DFT results

BaPdInAl (R3m) | HSE06 | volume 27 Å³/atom
ordered ZrS0.5Se0.5Te (No. 6), two-dimensional crystal, 4 layers | HSE06+D3(BJ) (remark: doubtful) | calculated smallest direct gap 0.265 eV
Sb4P6Se18 (No. 14), interstitial H atom, in the growth that favours it most | r2SCAN+rVV10 with HSE06 band edges | formation energy with Fermi level at valence band top (charge +1) 0.10 eV | formation energy with Fermi level at valence band top (charge -1) 2.63 eV
C18H10Cl2O2S2 (P-1), -3.6% uniaxial strain along [100], other dimensions held | TASK | calculated band gap 1.5 eV; vs expt.: unstrained C18H10Cl2O2S2 (P-1): optical gap = 2.08 eV (295 K, optical spectroscopy)
Zn3Au4Ti (No. 123) | PET-OMAD-S (machine-learned potential) | volume 16 Å³/atom
ordered MnS0.75Se0.25 (No. 156) | r2SCAN | largest spin moment on one atom 4.466 μB
MnTa2Se4 (C2/m), (100) surface, ending in half a plane of Mn over Se | r2SCAN | work function 3.7 eV
Sn2TlKBr6 (No. 146) | r2SCAN+rVV10 shifted to the HSE06 gap | onset of direct absorption at 1 per μm 3.25 eV | calculated onset above band gap 0.02 eV | onset of direct absorption at 10 per μm 3.46 eV | direct absorption at 589 nm 0.00 per μm | efficiency of an ideal solar cell 0.5 μm thick by direct absorption 2.5 %
Zn2BO4H (No. 4), mobile holes (h⁺) | r2SCAN with spin–orbit coupling | Seebeck coefficient at 600 K (doping 1e+18 per cm³) 793 μV/K | Seebeck coefficient at 600 K (doping 1e+19 per cm³) 595 μV/K | Seebeck coefficient at 600 K (doping 1e+20 per cm³) 397 μV/K | Seebeck coefficient at 600 K (doping 1e+21 per cm³) 198 μV/K
RuFe3Sc2 (No. 194) | r2SCAN | shear modulus 63 GPa
Ir3Ni5 (No. 65) | r2SCAN | magnetisation 0.33 T | spin polarisation at Fermi level -12 %
Cr4InNiS8 (No. 216), at 600 K | r2SCAN | frequency below which heat is carried (50%) 53 cm-1 | frequency below which heat is carried (90%) 157 cm-1